Computed values

La$_3$BeAlS$_7$ [#173], magnesium at the lanthanum position, optimal growth conditions for forming the defect; r²SCAN with HSE06 band edges; formation energy with Fermi level at valence band top (charge +1) 1.16 eV; formation energy with Fermi level at valence band top (charge 0) 1.81 eV; formation energy with Fermi level at valence band top (charge -1) 2.46 eV
LaFeNi4 [P-6m2]; r2SCAN meta-GGA; width of hyperbolic range 0.00 eV; mean interband ε2 from 800 to 2500 nm 45
FeTeCl$_7$ [#1]; r²SCAN+D3(BJ); volume 28.1 Å³ per atom; vs expt.: volume 29.35 Å³/atom (diffraction)
thallium bismuth ditelluride [#166], (0001) surface plane, outermost layer half a layer of Tl, subsurface Te, from the bulk band edges; HSE06 hybrid DFT; surface ionization energy 4.01 eV
dimagnesium tricarbide [#12]; r2SCAN meta-GGA; highest phonon frequency 1879 cm-1; highest longitudinal phonon frequency at gamma 1879 cm-1; mean phonon frequency 502 cm-1; Debye temperature of the mean phonon frequency 962 K; widest phonon gap 506 cm-1; zero point energy 93.3 meV/atom
Sn2Te3 [P-3m1]; DFT (PBEsol); resistivity at 300 K of a square wire 8 nm wide 47.0 μΩ cm
BaSr$_3$Si$_2$ [#26]; r2SCAN meta-GGA; isochoric specific heat at 298 K 0.317 J/(g K)
Ta$_5$Al [#65]; HSE06 hybrid DFT; formation energy -0.11 eV per atom
GdPdAl [P-62m]; r2SCAN meta-GGA; magnetisation 1.42 T; spin polarisation at Fermi level 6 %
Ba4SSe3 [P4/mmm]; DFT (PBEsol) (remark: without LO-TO splitting); highest zone-center phonon 192 cm⁻¹
FeCH3PO3·H2O [P21]; r²SCAN+rVV10; volume 9.6 Å³ per atom
Hf2CS [R-3m], on the lattice of Hf2CSe; DFT (PBEsol) (remark: doubtful); Drude plasma energy (along c) 1.126 eV; resistivity times mean free path, ρλ (mean over directions) 20.21 10⁻¹⁶ Ω m²; resistivity times mean free path, ρλ (along c) 141.7 10⁻¹⁶ Ω m²
MgZr$_4$Ag [#123]; r2SCAN meta-GGA; resistivity times mean free path along worst axis 21.2 ×10⁻¹⁶ Ω m²
Cu$_6$Zn$_5$Ge [#10]; r2SCAN meta-GGA; absorption of a small sphere in water (400 to 700 nm) 17 μm²/μm³; absorption of a small sphere in water (700 to 1350 nm) 2.6 μm²/μm³
CaLaCu$_2$Ga$_2$ [#164]; r2SCAN meta-GGA; formation energy -0.41 eV per atom
Zn2SeTe [P3m1]; PET-MAD-S 1.6 (machine-learned potential); lowest optical phonon at the zone centre (negative if imaginary) 29.88 cm⁻¹; mean lattice thermal conductivity at 300 K 10.65 W/(m K); lattice thermal conductivity across the c axis at 300 K 11.59 W/(m K); lattice thermal conductivity along the c axis at 300 K 8.756 W/(m K); mean lattice thermal conductivity at 300 K with a single isotope of each element 11.11 W/(m K)